In the lab, unstrained GaSb (zincblende, F-43m) shows a density of 5610 kg/m³, or 5.61 g/cm³ (298 K). Within r²SCAN, zinc-blende GaSb in F-43m (-3% biaxial strain in the (110) plane) is found to have a mass density of 5.756 g/cm^3, an avg. NN distance r$_{NN}$ of 2.602 Å, a minimum first-shell distance around Ga of 2.602 Å, a longest center-to-vertex distance in the Ga coordination polyhedron of 2.637 Å and an out-of-plane strain normal to (110) of 1.843 %. F$_6$LiNa$_2$Sc in #14 was studied in r²SCAN, where its avg. Bader charge (Na) equals 0.91 e, its avg. Bader charge (Li) equals 0.92 e, its avg. Bader charge (Sc) equals 2.22 e and its avg. Bader charge (F) equals -0.83 e. Within r²SCAN+rVV10, BrCeHI in #164 is found to have a volume of 26.8 Å³ per atom. Within r²SCAN+U, Cl$_8$Li$_5$V in #65 is found to have an electric field gradient V$_{zz}$ at V of -9.14 ×10²¹ V/m², an asymmetry parameter η of the V EFG tensor of 0.00, an absolute value of eQV_zz/h at the vanadium nucleus of 11.5 MHz and a highest NQR transition frequency for V of 2.46 MHz. Free holes in Ag$_2$O$_3$S in #14 was studied in r²SCAN + spin-orbit coupling, where its S at carrier concentration 1e+18 cm⁻³ and T = 600 K equals 716 μV K⁻¹, its S at carrier concentration 1e+19 cm⁻³ and T = 600 K equals 518 μV K⁻¹, its S at carrier concentration 1e+20 cm⁻³ and T = 600 K equals 321 μV K⁻¹ and its S at carrier concentration 1e+21 cm⁻³ and T = 600 K equals 139 μV K⁻¹. amorphous Ge28Se55.4Te16.6 was studied in a learned potential, where its ρ equals 4.261 g/cm^3, its atomic number density ρ$_0$ equals 30.099 atoms/nm³ and its mean coordination number ⟨r⟩ equals 2.581. H$_{16}$O$_4$P$_2$Sn$_6$ in #2 (+1.5% (100) biaxial strain, out-of-plane dimension fixed) was studied in HSE06+D3, where its calculated band gap equals 3.55 eV. Within r²SCAN+U, Mn3Fe2Sn(PO4)6 in P1 is found to have an E above hull of 70 meV per atom, a mass density of 3.66 g/cm^3 and a formation energy with SOC of -2.225 eV atom⁻¹. P$_2$ScSe$_6$ in #146 was studied in r²SCAN+rVV10, where its saturation magnetisation μ_0M_s equals 0.050 T and its spin polarization at the Fermi level equals -79 %. Within r²SCAN+rVV10, MgHgSe2 in Pmn21 is found to have an E$_f$ of -0.83 eV atom⁻¹. Within PBEsol, KRbH₂F₄ in #97 (remark: without LO-TO splitting) is found to have a highest phonon wavenumber at q = 0 (without LO–TO splitting) of 1646 1/cm. CP$_2$Sc$_6$ in #14 was studied in r²SCAN, where its electric field gradient V$_{zz}$ at C equals -0.51 ×10²¹ V/m², its asymmetry parameter η of the C EFG tensor equals 0.62, its electric field gradient V$_{zz}$ at P equals -2.48 ×10²¹ V/m² and its asymmetry parameter η of the P EFG tensor equals 0.30. Within r²SCAN, CSe$_4$Y$_5$ in #87 is found to have a resistivity–mean free path product along the worst axis of 18.0 ×10⁻¹⁶ Ω m². Within MACE-MPA-0 (machine-learned potential), Hg$_2$SSe$_4$Zn$_3$ in #160 (remark: without LO-TO splitting) is found to have a highest phonon wavenumber at q = 0 (without LO–TO splitting) of 285 1/cm. Within r²SCAN shifted to the HSE06 gap, BaF$_5$In in #71 is found to have a long-wavelength refractive index of 1.41, a high-frequency dielectric constant ε$_∞$ of 2.00, a refractive index at 589 nm of 1.42, a birefringence in the long-wavelength limit of 0.015, an optical anisotropy Δn (589 nm) of 0.016 and an Abbe number of 82. Within r²SCAN shifted to the HSE06 gap, Zr2Pt2GaSb in I-42d is found to have a refractive index for 589 nm light polarised normal to the c axis of 5.17 and a c-axis refractive index at 589 nm of 5.29. Within PBEsol+DMFT, MnHgCl2 in C2/m (+0.8% biaxial strain in the (010) plane) is found to have a largest lasting magnetic moment of any d shell in the paramagnetic regime of 4.856 μB and a maximum equal-time d-shell moment of 4.870 μB. Within r²SCAN, Ba$_3$CaGe$_2$O$_6$ in #164 is found to have a B/G ratio of 1.70, a longitudinal wave velocity of 4.95 km/s, a shear wave velocity of 2.84 km/s, a mean acoustic wave velocity of 3.16 km/s, a Debye temperature T$_D$ of 360 K and a minimum lattice thermal conductivity of 0.87 W/(m K). BaGa$_3$Sr in #63 was studied in r²SCAN, where its unscreened free-carrier plasma energy ħω_p equals 2.20 eV, its smallest eigenvalue of the unscreened plasma frequency tensor equals 0.83 eV, its energy of the lowest-lying plasmon equals 10.52 eV, its plasmonic quality factor −ε$_1$/ε$_2$ at 633 nm equals 0.09, its solar absorptance of an opaque sample equals 52 % and its light transmittance τ$_v$ of a 10 nm layer equals 38 %. Within r²SCAN, Bi$_2$Ge$_2$Mg$_5$ in #64 is found to have an E$_f$ of -0.19 eV atom⁻¹. When FMg2N (I41/amd) is measured, the volume is 11.00 Å³/atom (diffraction). L-FMg$_2$N was studied in PET-OMat-S (machine-learned potential), where its volume equals 11.3 Å³ per atom. Within r²SCAN+rVV10, C$_{16}$H$_{18}$CuN$_4$O$_{12}$ in #2 is found to have a single-crystal elastic constant C44 of 8.1 GPa, a single-crystal elastic constant C55 of 43.5 GPa, a single-crystal elastic constant C66 of 11.6 GPa, a single-crystal elastic constant C14 of -1.8 GPa, a single-crystal elastic constant C15 of 21.9 GPa and a single-crystal elastic constant C16 of -15.2 GPa. Within r²SCAN, O$_6$Sn$_2$Ti in #136 (calculated at 300 K) is found to have a third- to second-order force ratio F$_3$/F$_2$ in percent at classical thermal displacements of 14, a percentage share of four-phonon interactions in the scattering of heat-conducting phonons of 4 and an off-diagonal contribution to lattice thermal conductivity in percent of 3. Within r²SCAN, Au$_2$GePd$_3$ in #65 is found to have a ħω_p of 5.12 eV, a Fermi-surface rms average of v$_F$ of 6.55 ×10⁵ m/s, a resistivity–mean free path product (ρλ) of 13.3 ×10⁻¹⁶ Ω m², an ω$_p$,min of 4.58 eV, an ω$_p$,max of 5.76 eV and a ρλ along the most favorable axis of 11.5 ×10⁻¹⁶ Ω m².